First-principles data

formula	space group	case	functional	remark	result	experiment
YbOCl	R-3m	at 300 K	r²SCAN+rVV10	-	lattice thermal conductivity κ$_{L}$ in the a direction 19 W/mK; κ$_{ph}$ ∥ b 19 W/mK; κ$_{lat}$ (c axis) 1.6 W/mK	-
Sr$_{2}$Ti$_{4}$O$_{9}$F$_{2}$	C2/m	at 300 K	r²SCAN	-	lattice thermal conductivity 2.5 W/mK; isotopically pure κ$_{ph}$ 2.5 W/mK; phonon thermal conductivity for a grain size of 100 nm 2.2 W/mK; thermal diffusivity due to phonons 0.96 mm²/s; volumetric heat capacity at constant volume 2.62 MJ/(m³ K); heat-capacity-weighted mean anharmonic linewidth relative to frequency (%) 4.6	-
NiHf$_{2}$S$_{4}$	Cm	at 300 K	r²SCAN	-	lattice thermal conductivity 8.9 W/mK; isotopically pure κ$_{ph}$ 9.0 W/mK; phonon thermal conductivity for a grain size of 100 nm 4.3 W/mK; thermal diffusivity due to phonons 4.6 mm²/s; volumetric heat capacity at constant volume 1.96 MJ/(m³ K); heat-capacity-weighted mean anharmonic linewidth relative to frequency (%) 1.8	-
MgBeS$_{2}$	Cm	at 600 K	r²SCAN	-	lattice thermal conductivity 9.4 W/mK; isotopically pure κ$_{ph}$ 9.5 W/mK; phonon thermal conductivity for a grain size of 100 nm 6.6 W/mK; thermal diffusivity due to phonons 4.4 mm²/s; volumetric heat capacity at constant volume 2.15 MJ/(m³ K); heat-capacity-weighted mean anharmonic linewidth relative to frequency (%) 1.9	-
Ti$_{2}$Pd$_{2}$InSb	I-42d	at 300 K	r²SCAN	-	lattice thermal conductivity 12 W/mK; isotopically pure κ$_{ph}$ 12 W/mK; phonon thermal conductivity for a grain size of 100 nm 5.5 W/mK; thermal diffusivity due to phonons 5.9 mm²/s; volumetric heat capacity at constant volume 1.99 MJ/(m³ K); heat-capacity-weighted mean anharmonic linewidth relative to frequency (%) 0.66	-
ZnGeAsP	R3m	at 300 K	r²SCAN	metallic, and in good metals electrons carry most of the heat; the lattice part leaves out scattering by electrons, so may be too high	lattice thermal conductivity κ$_{L}$ in the a direction 26 W/mK; κ$_{ph}$ ∥ b 26 W/mK; κ$_{lat}$ (c axis) 13 W/mK	-
o-HfO$_{2}$	Pca2$_{1}$	at 300 K	r²SCAN	-	lattice thermal conductivity κ$_{L}$ in the a direction 10 W/mK; κ$_{ph}$ ∥ b 10 W/mK; κ$_{lat}$ (c axis) 12 W/mK	HfO2 (monoclinic, P21/c): thermal conductivity 1.14 W/(m K)
eta-TiNi3	P63/mmc	at 600 K	r²SCAN	metallic, and in good metals electrons carry most of the heat; by r2SCAN, their part is 31 W/(m K) at 300 K; the lattice part leaves out scattering by electrons, so may be too high	lattice thermal conductivity κ$_{L}$ in the a direction 8.3 W/mK; κ$_{ph}$ ∥ b 8.3 W/mK; κ$_{lat}$ (c axis) 8.1 W/mK	-
Ba$_{2}$VSe$_{4}$	P2$_{1}$/m	at 600 K	r²SCAN+rVV10	-	lattice thermal conductivity 0.55 W/mK; isotopically pure κ$_{ph}$ 0.55 W/mK; phonon thermal conductivity for a grain size of 100 nm 0.51 W/mK; thermal diffusivity due to phonons 0.41 mm²/s; volumetric heat capacity at constant volume 1.36 MJ/(m³ K); heat-capacity-weighted mean anharmonic linewidth relative to frequency (%) 5.6	-
TbRhO3	Pnma	at 300 K	r²SCAN	-	lattice thermal conductivity 5.7 W/mK; isotopically pure κ$_{ph}$ 5.8 W/mK; phonon thermal conductivity for a grain size of 100 nm 4.2 W/mK; thermal diffusivity due to phonons 2.0 mm²/s; volumetric heat capacity at constant volume 2.81 MJ/(m³ K); heat-capacity-weighted mean anharmonic linewidth relative to frequency (%) 2.1	-
IrN2	P21/c	at 600 K	r²SCAN	-	lattice thermal conductivity κ$_{L}$ in the a direction 45 W/mK; κ$_{ph}$ ∥ b 57 W/mK; κ$_{lat}$ (c axis) 49 W/mK	-
CuAu-ordered Ga$_{2}$AsP	-	at 600 K	r²SCAN	-	lattice thermal conductivity 20 W/mK; isotopically pure κ$_{ph}$ 20 W/mK; phonon thermal conductivity for a grain size of 100 nm 8.8 W/mK; thermal diffusivity due to phonons 11 mm²/s; volumetric heat capacity at constant volume 1.88 MJ/(m³ K); heat-capacity-weighted mean anharmonic linewidth relative to frequency (%) 1.3	-
La3Ga3Al2SnO14	P321	at 300 K	r²SCAN	-	lattice thermal conductivity κ$_{L}$ in the a direction 1.1 W/mK; κ$_{ph}$ ∥ b 1.1 W/mK; κ$_{lat}$ (c axis) 1.8 W/mK	-
beta-GaO(OH)	-	at 600 K	r²SCAN	-	lattice thermal conductivity 5.8 W/mK; isotopically pure κ$_{ph}$ 5.8 W/mK; phonon thermal conductivity for a grain size of 100 nm 4.7 W/mK; thermal diffusivity due to phonons 1.4 mm²/s; volumetric heat capacity at constant volume 4.12 MJ/(m³ K); heat-capacity-weighted mean anharmonic linewidth relative to frequency (%) 3.9	-
Sb2Se3	P21/c	at 300 K	r²SCAN+rVV10	-	lattice thermal conductivity 1.2 W/mK; isotopically pure κ$_{ph}$ 1.2 W/mK; phonon thermal conductivity for a grain size of 100 nm 0.92 W/mK; thermal diffusivity due to phonons 0.85 mm²/s; volumetric heat capacity at constant volume 1.40 MJ/(m³ K); heat-capacity-weighted mean anharmonic linewidth relative to frequency (%) 1.9	Sb2Se3 (Pnma): thermal conductivity 1 W/(m K) (300 K)
scheelite-type KTcO$_{4}$	-	at 300 K	r²SCAN	-	κ$_{lat}$ (c axis) 0.90 W/mK	-